DFT results

Task: estimate the r2SCAN+rVV10 result for monoclinic SnScTlTe3 (P21/m).
Answer: V/N 32.3 Å^3/atom

Q: What does vdW-DF-cx give for orthorhombic InBiS3 (Pnma)?
A: The V/N is 23.6 Å^3/atom.

Task: estimate the EAM (force field) result for rhombohedral Cu2Pd3 (R-3m).
Answer: V/N 13.8 Å^3/atom

Q: What does revPBE+D3 give for hexagonal Ni3Ce7 (P63mc) (remark: it relaxed far from the starting structure)?
A: The V/N is 21.8 Å^3/atom.

Task: estimate the r2SCAN+rVV10 result for rhombohedral Ba2SbH (R-3m).
Answer: V/N 32.6 Å^3/atom

Task: estimate the r2SCAN+rVV10 result for a random solid solution of MgS0.756Se0.244 (F-43m).
Answer: V/N 23.3 Å^3/atom

Task: estimate the DFT (r2SCAN) result for hexagonal Pd3Mn (P63/mmc).
Answer: V/N 14.9 Å^3/atom
When Pd3Mn (I4/mmm) is measured, the volume is 14.83 Å³/atom (diffraction).

Task: estimate the DFT (r2SCAN) result for monoclinic Au5Ir2La4 (P2/m).
Answer: V/N 24.5 Å^3/atom

Q: What does DFT (r2SCAN) give for gamma-Ni2SiO4 ((001) plane strained biaxially by +3%)?
A: The V/N is 9.6 Å^3/atom.
When unstrained Ni2SiO4 (Fd-3m) is measured, the volume is 9.30 Å³/atom (293 K, diffraction).

Task: estimate the DFT (r2SCAN) result for orthorhombic Al2CoLa5 (Pbam).
Answer: V/N 29.9 Å^3/atom

Task: estimate the DFT (r2SCAN) result for monoclinic ReCdO4F (C2/m).
Answer: V/N 16.7 Å^3/atom

Q: What does DFT (r2SCAN) give for monoclinic Hg2PCl2 (C2/m)?
A: The V/N is 24.1 Å^3/atom.

Q: What does DFT (r2SCAN) give for rhombohedral Sr2SbTaO6 (R-3) (6 GPa)?
A: The V/N is 13.8 Å^3/atom.

Q: What does r2SCAN+rVV10 give for La3ScAs4 (P63/mmc)?
A: The V/N is 27.3 Å^3/atom.

Q: What does r2SCAN+rVV10 give for Nb5Bi2Te2 (Pmna)?
A: The V/N is 24.3 Å^3/atom.

Q: What does hybrid DFT (HSE06) give for tetragonal AlRu2Ti3 (P4/mmm)?
A: The V/N is 14.7 Å^3/atom.

Task: estimate the DFT (r2SCAN) result for ZrNbMn2 (P4/mmm).
Answer: V/N 17.4 Å^3/atom

Task: estimate the SOGGA result for tetragonal Pt5ScSi (P4/mmm).
Answer: V/N 15.3 Å^3/atom

Task: estimate the SCAN+rVV10 result for ZnSiSe3 (R-3).
Answer: V/N 21.5 Å^3/atom

Task: estimate the hybrid DFT (HSE06) result for monoclinic NbB (P21/m).
Answer: V/N 11.3 Å^3/atom
Measurements on NbB (Cmcm) find a volume of 11.39 Å³/atom (diffraction).

Task: estimate the DFT (r2SCAN) result for hexagonal ZnCu6Mg6 (P6/mmm).
Answer: V/N 15.7 Å^3/atom

Q: What does DFT (r2SCAN) give for Sc3HfZr2 (Pmmn)?
A: The V/N is 23.8 Å^3/atom.

Task: estimate the SCAN+rVV10 result for Mg2ZnO3 (I4/mmm) (at 4 GPa).
Answer: V/N 9.1 Å^3/atom

Q: What does DFT (r2SCAN) give for orthorhombic RaTe2O6 (Cmcm)?
A: The V/N is 15.2 Å^3/atom.

Task: estimate the MACE-MPA-0 (machine-learned potential) result for hexagonal In9Ir2Sr (P6/mmm).
Answer: V/N 24.9 Å^3/atom

Task: estimate the DFT (r2SCAN) result for tetragonal AuCu5CsP2 (P4/mmm).
Answer: V/N 18.3 Å^3/atom

Task: estimate the r2SCAN+rVV10 result for C15 Laves phase Ir2Ce.
Answer: V/N 18.0 Å^3/atom

Task: estimate the r2SCAN+rVV10 result for triclinic Bi2Sb2TeSe5 (P-1).
Answer: V/N 30.4 Å^3/atom

Q: What does r2SCAN+rVV10 give for trigonal HgMgTe2 (P3m1)?
A: The V/N is 30.7 Å^3/atom.

Task: estimate the DFT (r2SCAN) result for IrNiSi (P42/mmc).
Answer: V/N 13.5 Å^3/atom

Q: What does DFT (r2SCAN) give for cubic AuO (F-43m)?
A: The V/N is 16.1 Å^3/atom.

Task: estimate the PET-OMat-S+D3(BJ) (machine-learned potential) result for BiBr3 (P21/c) (+0.5% uniaxial strain along [010]).
Answer: V/N 35.5 Å^3/atom
When unstrained BiBr3 (C2/m) is measured, the volume is 36.37 Å³/atom (diffraction).